DFT results

- AsCdGaSe [R3m, No. 160]: HSE06 hybrid DFT calculated bandgap energy 0.98 eV
- Cl8K2MnTl [P-1, No. 2]: HSE06 hybrid DFT calculated bandgap energy 2.06 eV
- AlInN2 [P-3m1, No. 164]: HSE06 hybrid DFT calculated bandgap energy 2.19 eV; vs experiment: Al0.5In0.5N (alloy, wurtzite, P63mc): optical gap 2.56 eV (film, sputtered on sapphire, degenerate n-type 10^20-10^21 cm-3, Burstein-Moss shifted)
- BPN3H9 [P21/c]: r2SCAN+rVV10 calculated bandgap energy 5.58 eV
- Ir3Mg2Zn3 [Amm2, No. 38]: r2SCAN meta-GGA calculated bandgap energy 0.00 eV
- Cd2Zr [I4_1/amd, No. 141]: mBEEF calculated bandgap energy 0.00 eV
- La4S2Se3Te [Pm, No. 6]: DSH calculated bandgap energy 2.63 eV
- CaMoSiO5 [C2/c]: HSE06 hybrid DFT calculated bandgap energy 1.18 eV
- NiCr(PO4)2 [P1]: HSE06 hybrid DFT calculated bandgap energy 0.94 eV
- K3NaO6S2 [P-3m1, No. 164]: HSE06 hybrid DFT calculated bandgap energy 6.19 eV
- Au8Sb [I4/mmm, No. 139], (1 1 0) slab, 12.6 Å film: HSE06 hybrid DFT calculated bandgap energy 0.00 eV
- La8PSb3Te4 [R-3m, No. 166]: r2SCAN+rVV10 calculated bandgap energy 0.00 eV
- InZrF5 [Cmce]: HSE06 hybrid DFT calculated bandgap energy 4.14 eV
- AsGa2InSb2 [Imm2, No. 44]: PBE0+SOC calculated bandgap energy 0.98 eV
- ClErO4W [C2/m, No. 12]: r2SCAN meta-GGA (remark: 4f levels left out) calculated bandgap energy 3.58 eV
- CoGe2O6Zn [P2_1/c, No. 14]: HSE06 hybrid DFT calculated bandgap energy 3.07 eV
- Ga3B3P2Sb4 [Cm]: revM11 calculated bandgap energy 4.79 eV
- ScAl4N5 [R3m]: r2SCAN meta-GGA calculated bandgap energy 2.00 eV; vs experiment: Sc0.20Al0.80N (wurtzite, P63mc): band gap 5.4 eV (film, optical absorption)
- Cu3Pt3Se8 [R-3m]: HSE06 hybrid DFT calculated bandgap energy 0.00 eV
- CaWO4 [I41/a], on the r2SCAN structure: DD-r2SCANH with spin-orbit coupling calculated bandgap energy 6.98 eV
- BiPd2 [I4/mmm, No. 139]: r2SCAN meta-GGA calculated bandgap energy 0.00 eV; vs experiment: BiPd2 (phase not stated): band gap 0 eV (a metal, no gap)
- AsCsHg4P2 [P4/mmm, No. 123]: r2SCAN meta-GGA calculated bandgap energy 0.00 eV
- AuC2Hf4Zn [P-6m2, No. 187], (11-20) slab, 4.9 Å film: r2SCAN meta-GGA calculated bandgap energy 0.00 eV
- Sc5Ti3N8 [R-3m]: r2SCAN meta-GGA calculated bandgap energy 0.00 eV